DFT (r2SCAN) run on ZnBaSi in No. 194 finished: volume = 27 Å³/atom; vs experimental value: volume = 26.90 Å³/atom (diffraction)
r2SCAN+rVV10 run on ordered Ta0.25Nb0.75Se2 in No. 6 finished: volume = 22 Å³/atom
DFT-LDA run on GaIr2Hf in No. 139 finished: volume = 15 Å³/atom
DFT (PBEsol) run on ordered CuGa0.5Al0.5O2 in No. 164, P = 12 GPa finished: volume = 10 Å³/atom
DFT (r2SCAN) run on GaB2 in P6/mmm finished: volume = 9 Å³/atom
DFT (r2SCAN) run on NaSmGeO4 in Pnma finished: volume = 14 Å³/atom; vs experimental value: NaSmGeO4 (Pna21): volume = 14.31 Å³/atom (diffraction)
DFT (r2SCAN) run on Ta4LaN6 in No. 63 finished: volume = 12 Å³/atom
PET-OMat-S (machine-learned potential) run on GaSc5Te4 in No. 87, P = 0.5 GPa finished: volume = 25 Å³/atom
PET-OMat-S (machine-learned potential) run on Sn2CaTe3 in No. 164, +1% (0001) biaxial strain finished: volume = 34 Å³/atom
DFT (PBEsol) run on TiNbZrN3 in No. 164 finished: volume = 10 Å³/atom
DFT (r2SCAN) run on Al3Pd4Y2 in No. 64 finished: volume = 18 Å³/atom
hybrid DFT (HSE06) run on GaAu3Ca2 in No. 25 finished: volume = 23 Å³/atom
hybrid DFT (HSE06) run on Pb2AlTaO6 in Fm-3m finished: volume = 12 Å³/atom
SevenNet-0 (machine-learned potential) run on CrTiNbN3 in I4mm (remark: not the ground state) finished: volume = 10 Å³/atom
r2SCAN+U run on Ca5Y3Mn3Ti5O24 in P1 finished: volume = 11 Å³/atom
DFT (r2SCAN) run on BaLaPt2Si6 in P4mm finished: volume = 19 Å³/atom
revTPSS run on GaCu3 in No. 194 finished: volume = 12 Å³/atom
DFT (PBEsol) run on NiGd2SrO5 in No. 71 finished: volume = 13 Å³/atom
DFT (r2SCAN) run on MgY4Se5 in No. 87 finished: volume = 23 Å³/atom
DFT (r2SCAN) run on Sr4In3Ga4Al3Ge13 in P-43n finished: volume = 24 Å³/atom
DFT (r2SCAN) run on PdLaAs in No. 194 finished: volume = 22 Å³/atom
PET-OMAD-S (machine-learned potential) run on GaHgIr2 in No. 131 finished: volume = 15 Å³/atom
DFT (r2SCAN) run on WVC in No. 157 finished: volume = 12 Å³/atom
DFT (r2SCAN) run on Ag2Zn4Al3 in P3m1 finished: volume = 16 Å³/atom